HSE06 run on andalusite (Al2SiO5), Sb_{Si} defect, 1 in every 4 substituted finished: a-axis length = 7.834 Å, lattice constant b = 7.965 Å, c = 5.670 Å, avg. dopant–NN distance (4 neighbors) = 1.912 Å, relative variation of the volume per atom = 3.495 %
r2SCAN run on M-fergusonite NbErO4 finished: me* (9° from [001]) = 1.2 m_e, electron effective mass at 9° from the normal to the bc plane = 2.0 m_e, effective mass of electrons along the crystallographic b axis = 5.7 m_e
HSE06 run on monoclinic In2Ag2SiS6 (Cc, #9) finished: electronic dielectric constant = 5.48, optical refractive index = 2.34, linear birefringence = 0.073, below-gap reflectance = 0.161, electronic dipole polarizability = 36.4 Å³ per formula unit
r2SCAN with HSE06 band edges run on Sr3La/a-Al2O3 interface (remark: a learned potential made the glass; doubtful) finished: Schottky barrier Φp = 5.016 eV
r2SCAN+rVV10 with HSE06 band edges run on tetragonal InBa3Se4Br (I4/mcm, #140), Br_{Se} defect, growth conditions most conducive to defect formation finished: ΔEf(q = +1) with the Fermi energy at the VBM = -0.90 eV, ΔEf(q = -1) with the Fermi energy at the VBM = 3.97 eV
r2SCAN+SOC run on tetragonal Zn4VTi (P4/mmm, #123) finished: mL(Ti) with spins along the a direction = -0.007 μ_B, mL(V) with spins along the a direction = -0.019 μ_B, orbital magnetic moment of titanium with spins along the b axis = -0.008 μ_B, orbital magnetic moment of vanadium with spins along the b axis = -0.022 μ_B
r2SCAN run on orthorhombic Pt3W (Pmmn, #59) finished: optical reflectivity R at 450 nm = 62 %, optical reflectivity R at 550 nm = 62 %, optical reflectivity R at 633 nm = 60 %, optical reflectivity R at 650 nm = 60 %
r2SCAN and r2SCAN+rVV10 run on ZnMoTeO6 (P21212) (remark: signs depend on the cell's orientation) finished: EO coefficient r52 = -4.45 pm/V, EO coefficient r41 = -3.31 pm/V, EO coefficient r63 = -2.12 pm/V
r2SCAN run on rhombohedral CuIr3Y2 (R-3m, #166) finished: density of states at the Fermi energy = 0.70 per eV per atom
PBEsol run on tetragonal IrFe7 (I4/mmm, #139), (100) surface, 10.1 Å thin film finished: magnetic moment per atom = 2.3 μB/atom
r2SCAN+rVV10 run on monoclinic PuCsGeSe3 (P21/m, #11) finished: plutonium site moment = 4.80 μ_B
PBEsol run on AlTaN2O (P4mm), at 10 GPa finished: bulk modulus = 152 GPa
r2SCAN run on orthorhombic CrSnAgSe3 (Cmcm, #63), (010) surface, 21.5 Å thin film finished: surface energy per unit area = 0.2 J/m²
r2SCAN run on Pd12SnBi3 (P4/mmm) finished: Fermi-level DOS including spin-orbit effects = 0.66 per eV per atom
r2SCAN run on Sr3(BO3)2 (R-3c), (0001) surface, ending in BO3 over 3 Sr finished: surface energy per unit area = 0.6 J/m²
r2SCAN run on cubic Al2CuPd (Fm-3m, #225) finished: CIELAB lightness L* = 80, colour parameter a* = -2, b* coordinate in CIELAB colour space = 0.00, colour coordinate C* (CIELAB) = 2
r2SCAN+U shifted to the HSE06 gap run on cubic UNaF6 (Fm-3m, #225) finished: direct absorption edge (α = 10 μm⁻¹) = 6.98 eV, absorption coefficient at 589 nm from direct transitions = 0.00 per μm, photovoltaic efficiency limit of a 0.5 μm film from direct optical transitions = 0.0 %
r2SCAN run on triclinic FeSi4As4 (P1, #1) finished: centre of the most intense infrared absorption band = 406 1/cm, IR intensity of the most intense mode = 600 km/mol, ΣI_IR = 3573 km/mol, maximum polar-mode LO frequency ωLO = 441 1/cm
DD-RSH-CAM with spin-orbit coupling run on BiSbO3 (P41) finished: calculated DD-RSH-CAM direct–fundamental gap difference Eg,dir − Eg = 0.18 eV
r2SCAN run on TaZnGa2 (P4/mmm) finished: calculated Eg^SOC = 0.00 eV
r2SCAN run on tetragonal Rb2AsOF5 (I4mm, #107), +1% (110) biaxial strain, out-of-plane dimension fixed finished: low-frequency dielectric constant = 5
r2SCAN run on trigonal Zn2AgMg6 (P-3m1, #164) finished: CIELAB lightness L* = 94, colour parameter a* = -1, b* coordinate in CIELAB colour space = 1, colour coordinate C* (CIELAB) = 2
r2SCAN run on orthorhombic CuCaO2 (Cmmm, #65) finished: band-gap shift per unit pressure = -1.0 meV/GPa, calculated hydrostatic deformation potential of the gap (dE_g/dlnV) = 0.12 eV, calculated hydrostatic deformation potential of the lowest direct gap (dE/d ln V) = -0.43 eV, log-log slope of magnetic moment versus volume = 0.38, bulk modulus under hydrostatic loading = 120 GPa; vs expt.: CuCaO2 (P4/mmm): bulk modulus 96 GPa
r2SCAN+rVV10 run on orthorhombic AgTlTeO3 (Iba2, #45) finished: m*h,∥c = 1.7 m_e, hole effective mass along the b axis = 34 m_e